Simulation summary

Crystal & Symmetry & lab value & Method & Result \\
\hline
scheelite-type lutetium arsenate & - & - & HSE & theoretical smallest direct band-gap energy E$_g$,dir 5.91 eV \\
K$_2$NaRhH$_6$ & Fm$\bar{3}$m, cubic & - & r²SCAN & theoretical smallest direct band-gap energy E$_g$,dir 2.81 eV \\
Fe4As3P2S3 & P1 & - & r²SCAN & theoretical smallest direct band-gap energy E$_g$,dir 0.40 eV \\
CrVO$_3$(OH) & P2$_1$, monoclinic & - & r2SCAN+U+rVV10 & theoretical smallest direct band-gap energy E$_g$,dir 0.93 eV \\
orthorhombic mercuric oxide & - & - & r2SCAN+rVV10 & theoretical smallest direct band-gap energy E$_g$,dir 1.70 eV \\
LiTaNF$_3$ & P1, triclinic & - & HSE & theoretical smallest direct band-gap energy E$_g$,dir 4.61 eV \\
monoclinic zirconia & P2$_1$/c, monoclinic & smallest direct gap = 5.3 eV (monoclinic, electron energy loss spectroscopy) & r2SCAN+rVV10 & theoretical smallest direct band-gap energy E$_g$,dir 4.20 eV \\
sodium sulfide (Na$_2$S) & P6$_3$/mmc, hexagonal & - & HSE & theoretical smallest direct band-gap energy E$_g$,dir 2.75 eV \\
Tl2AlSe2Br & Cccm & - & r2SCAN+rVV10 & theoretical smallest direct band-gap energy E$_g$,dir 2.02 eV \\
Sr6Si2NH & P4/m & - & HSE & theoretical smallest direct band-gap energy E$_g$,dir 0.82 eV \\
CaScTcH$_6$ & F$\bar{4}$3m, cubic & - & HSE & theoretical smallest direct band-gap energy E$_g$,dir 2.90 eV \\
tin monosulfide (SnS) & Pnma, orthorhombic & smallest direct gap = 1.3 eV (orthorhombic, bulk) & HSE & theoretical smallest direct band-gap energy E$_g$,dir 0.98 eV \\
MgAlTe$_2$I & P3m1, trigonal & - & HSE & theoretical smallest direct band-gap energy E$_g$,dir 2.00 eV \\
Eu$_3$GeS$_4$Br$_2$ & P31m, trigonal & - & r2SCAN+rVV10 & theoretical smallest direct band-gap energy E$_g$,dir 0.09 eV \\
ZnBe$_2$MoN$_4$ & Pmn2$_1$, orthorhombic & - & HSE & theoretical smallest direct band-gap energy E$_g$,dir 3.59 eV \\
antimony trifluoride (SbF$_3$) & Pmmn, orthorhombic & SbF3 (Ama2): density = 4.38 g/cm³ (288 to 298 K) & HSE06+D3 & theoretical smallest direct band-gap energy E$_g$,dir 6.52 eV; density 4.37 g/cm³; energy relative to competing phases 46 meV/atom \\
Pb2CuI5 & P3m1 & - & HSE & theoretical smallest direct band-gap energy E$_g$,dir 2.00 eV \\
Ba$_3$PtTe$_2$ & Immm, orthorhombic & - & HSE & theoretical smallest direct band-gap energy E$_g$,dir 2.44 eV \\
Ba$_2$LaBiO$_6$ & C2/m, monoclinic & optical gap = 1.77 eV (monoclinic double perovskite, powder, diffuse reflectance) & HSE & theoretical smallest direct band-gap energy E$_g$,dir 3.89 eV; density 7.07 g/cm³; energy relative to competing phases -55 meV/atom \\
NaLiGa$_2$S$_4$ & I$\bar{4}$, tetragonal & - & HSE & theoretical smallest direct band-gap energy E$_g$,dir 4.03 eV \\
In$_2$Se$_2$S & Cc, monoclinic & - & HSE & theoretical smallest direct band-gap energy E$_g$,dir 1.94 eV \\
LiSAF (LiSrAlF$_6$) & P312, trigonal & LiSrAlF6 (P-31c): optical gap = 10.4 eV (optical absorption edge); LiSrAlF6 (trigonal, P-31c): density = 3.45 g/cm³ (300 K) & r2SCAN0 & theoretical smallest direct band-gap energy E$_g$,dir 11.14 eV; density 3.48 g/cm³; energy relative to competing phases -4 meV/atom \\
MgSn$_2$(BO$_3$)$_2$ & R$\bar{3}$, rhombohedral & - & HSE & theoretical smallest direct band-gap energy E$_g$,dir 3.97 eV \\
Sr$_4$Al$_6$WO$_{16}$ & I$\bar{4}$, tetragonal & - & HSE & theoretical smallest direct band-gap energy E$_g$,dir 5.22 eV \\
LuSbO3 & Pnma & - & HSE & theoretical smallest direct band-gap energy E$_g$,dir 3.87 eV \\
uranyl metaborate (UB$_2$O$_6$) & C2/c, monoclinic & density = 5.1 g/cm³ (calculated from X-ray cell, X-ray diffraction) & HSE06+D3 & theoretical smallest direct band-gap energy E$_g$,dir 4.92 eV; density 5.20 g/cm³; energy relative to competing phases -45 meV/atom \\
Na4CdO3 & Imm2 & - & HSE & theoretical smallest direct band-gap energy E$_g$,dir 2.62 eV \\
NaBeAs & P$\bar{6}$m2, hexagonal & - & HSE & theoretical smallest direct band-gap energy E$_g$,dir 2.05 eV \\
Cs$_4$SnSeCl$_4$ & C2/m, monoclinic & - & HSE & theoretical smallest direct band-gap energy E$_g$,dir 2.20 eV \\
KCuSn$_4$Te$_5$ & I$\bar{4}$, tetragonal & - & HSE & theoretical smallest direct band-gap energy E$_g$,dir 0.98 eV \\
K$_3$SnS$_3$ & R$\bar{3}$, rhombohedral & - & HSE & theoretical smallest direct band-gap energy E$_g$,dir 3.12 eV \\
MnAlSiN$_3$ & Cc, monoclinic & - & r²SCAN & theoretical smallest direct band-gap energy E$_g$,dir 2.59 eV \\